First-principles data

| compound | symmetry | system | functional | remark | result | experiment |
|---|---|---|---|---|---|---|
| Na3CrO4 | I-42m | - | DFT (r2SCAN) | - | largest spin moment on one atom 0.957 μB | - |
| VF₂Cl₂ | P2/c | P = 3 GPa | HISS | - | largest spin moment on one atom 0.887 μB | - |
| BaCu₃O₄ | Cmmm | +1.5% [001] uniaxial strain | DFT (r2SCAN) | doubtful | largest spin moment on one atom 0.525 μB; energy relative to the unstrained cell 0.461 meV/atom | - |
| MnTe | I4̄m2 | - | LAK | - | largest spin moment on one atom 4.388 μB | MnTe (NiAs type, P63/mmc): ordered moment 5 μB (for Mn) |
| V5Te4 | I4/m | - | hybrid DFT (HSE06) | doubtful | largest spin moment on one atom 1.261 μB | - |
| α-NiMoO₄ | - | (001) plane strained biaxially by +1.6% | DFT (PBEsol) | - | largest spin moment on one atom 1.526 μB; energy relative to the unstrained cell 4.087 meV/atom; mean in-plane stress, positive in tension 3.375 GPa | unstrained NiMoO4 (C2/m): ordered moment 1.62 μB (for Ni, 1.5 K, neutron powder diffraction) |
| NiTeO₂ | R3̄m | neutral tellurium antisite on the nickel site, 32-atom host supercell | hybrid DFT (HSE06) | - | largest spin moment on one atom 1.734 μB | - |
| AmOBr | - | two-dimensional structure, +2.25% in-plane biaxial strain | LDA+U+SOC | - | largest spin moment on one atom 5.696 μB; largest orbital moment on one atom, in size 1.704 μB | - |
| CuC₂N₂Se₂ | P1̄ | at the lattice parameters of CuC₂N₂S₂ | rVV10 | - | largest spin moment on one atom 0.408 μB | - |
| Sm₃S₄ | I4̄3d | at the lattice parameters of La₃S₄ | hybrid DFT (HSE06) | - | largest spin moment on one atom 5.304 μB | - |
| GdBr₂I | Cmcm | - | DD-r²SCANH | - | largest spin moment on one atom 6.832 μB | - |
| Ba₂UCoO₆ | Fm3̄m | - | PBEsol+SOC | - | largest spin moment on one atom 2.458 μB; largest orbital moment on one atom, in size 0.261 μB | - |